DFT results

- trigonal CaAgMnCl$_6$ (calcium silver manganese chloride) in P$\bar{3}$1c, trigonal: DFT-HSE06 largest absolute integrated magnetization in any Mn atomic sphere 4.18 μ_B, largest absolute integrated magnetization in any Ag atomic sphere 0.17 μ_B
- orthorhombic ZrI$_2$Br in Cmcm, orthorhombic: DFT-HSE06 largest absolute integrated magnetization in any Zr atomic sphere 0.24 μ_B
- CuMnO2 in C2/m: DFT-HSE06 largest absolute integrated magnetization in any Mn atomic sphere 3.36 μ_B [experiment: ordered moment 3.03 μB (for Mn, 4 K, neutron powder diffraction)]
- tetragonal RbPaV$_2$O$_7$ (rubidium protactinium vanadium oxide) in P4/mmm, tetragonal: DFT-HSE06 largest absolute integrated magnetization in any V atomic sphere 0.69 μ_B
- rhombohedral Cs$_4$CdNi$_3$F$_{12}$ (cesium cadmium nickel fluoride) in R$\bar{3}$m, rhombohedral: DFT-HSE06 largest absolute integrated magnetization in any Ni atomic sphere 1.76 μ_B
- monoclinic InCr(BF$_4$)$_2$ in C2/m, monoclinic: DFT-HSE06 largest absolute integrated magnetization in any Cr atomic sphere 3.65 μ_B
- tetragonal Ba$_2$SnVO$_6$ (barium tin vanadium oxide) in I4/mmm, tetragonal: DFT-HSE06 largest absolute integrated magnetization in any V atomic sphere 0.79 μ_B
- triclinic C$_6$H$_{14}$CuN$_4$O$_{12}$ in P$\bar{1}$, triclinic: DFT-HSE06 largest absolute integrated magnetization in any Cu atomic sphere 0.79 μ_B
- W2O4(PO4) in P212121: DFT-HSE06 largest absolute integrated magnetization in any W atomic sphere 0.25 μ_B
- tetragonal TlCrF$_3$ (thallium chromium fluoride) in P4/mbm, tetragonal: DFT-HSE06 largest absolute integrated magnetization in any Cr atomic sphere 3.11 μ_B
- orthorhombic Ba$_2$YFeO$_5$ (barium yttrium iron oxide) in Cmc2$_1$, orthorhombic: DFT-HSE06 largest absolute integrated magnetization in any Fe atomic sphere 3.70 μ_B, largest absolute integrated magnetization in any O atomic sphere 0.24 μ_B
- trigonal BiCrTeO$_6$ in P$\bar{3}$1c, trigonal: DFT-HSE06 largest absolute integrated magnetization in any Cr atomic sphere 2.45 μ_B